With DFT (r2SCAN), we obtain for InAl3N4 [Amm2] (-0.8% uniaxial strain along [100]) a lattice parameter a of 3.167 Å, a b of 6.415 Å, a c of 9.119 Å, a density ρ of 4.514 g/cm³, a mean nearest-neighbor separation of 1.915 Å and a shortest bond length from Al to its first coordination sphere of 1.851 Å.

Calculations on the neutral cadmium vacancy (VCd) (site 4 of 5) in Cd5S6Zn [Pm] (24-atom cell, from the pure elements) with MACE-MPA-0 (machine-learned potential) yield a formation enthalpy of 2.97 eV.

Calculations on Al6Cu2Pt [Immm] with DFT (r2SCAN) (remark: metallic, and in good metals electrons carry most of the heat) yield a Pugh's ratio B/G of 2.08, a longitudinal sound velocity of 5.89 km/s, a sound velocity vT (shear mode) of 3.19 km/s, an average acoustic velocity of 3.56 km/s, a Debye temperature of 418 K and a minimum lattice thermal conductivity κ_min of 1.1 W/(m·K).

Calculations on SrAgGe2 [Pnma] with DFT (r2SCAN) yield a Drude plasma energy ħΩ_p of 3.17 eV, an rms Fermi velocity ⟨v_F²⟩^(1/2) of 5.83 ×10⁵ m/s, a bulk resistivity × electron mean free path of 30.5 ×10⁻¹⁶ Ω m², a lowest Drude plasma frequency of 1.83 eV, a maximum plasma energy ħω_p of 4.15 eV and a resistivity–mean free path product along the best axis of 18.5 ×10⁻¹⁶ Ω m².

With DFT (r2SCAN), we obtain for AuNTi3 [Cmcm] a hyperbolic window width of 0.00 eV and an average imaginary part of the interband relative permittivity (800–2500 nm) of 35.

With DFT (r2SCAN), we obtain for Mn2Sb2Sr [P-3m1] a Weiss temperature θW of -1170 K.

With HISS, we obtain for Cu2RbS4V [Ama2] a calculated band gap of 2.58 eV. Measurements on it find a band gap of 1.45 eV (optical measurement).

Calculations on CrF4Na [P21/c] (ion: F, by: vacancy, directions: 1) with r²SCAN+U (on a learned potential's structures, which DFT didn't relax again where its forces were small, with any size correction from that potential's own relaxations) yield a V_F hopping barrier E_mig for the easiest percolating pathway of 0.633 eV.